Compound; Symmetry; Functional; Bulk modulus B [GPa]; experiment
SrAg2V4O12; P4/nbm; r2SCAN; 60; -
tetragonal Ag₂MoO₅; I4₁/a; r2SCAN+U; 76; -
pyrochlore Sm₂Zr₂O₇; -; r2SCAN; 178; bulk modulus 173 GPa (ultrasonic pulse-echo)
orthorhombic La₃B₂N₄; Immm; r2SCAN; 144; -
triclinic MnAl₇Ru₈O₃₂; P1̄; r2SCAN; 237; -
orthorhombic TaMoO₄; Cmmm; r2SCAN+U; 228; -
hexagonal Hf₃Fe₂Zn₃; P6̄2m; r2SCAN; 118; -
tetragonal Ti₂RhPt₉; P4/mmm; r2SCAN; 254; -
Ba2MgTe3; Pnma; r2SCAN; 31; -
Fe3Co2; I4/mmm; r2SCAN; 196; -
monoclinic Ca₂InSi; P2₁/m; r2SCAN; 44; -
hexagonal Tb₈CoGa₃; P6₃mc; r2SCAN; 57; -
rhombohedral Ti₃Mn₄Co₅Ge₄; R3m; r2SCAN; 169; -
Pr5GeSi2; I4/mcm; PBEsol; 60; -
CaTh4(AsO4)6; I-4m2; r2SCAN; 123; -
TaF3Br; C2/m; rVV10; 19; -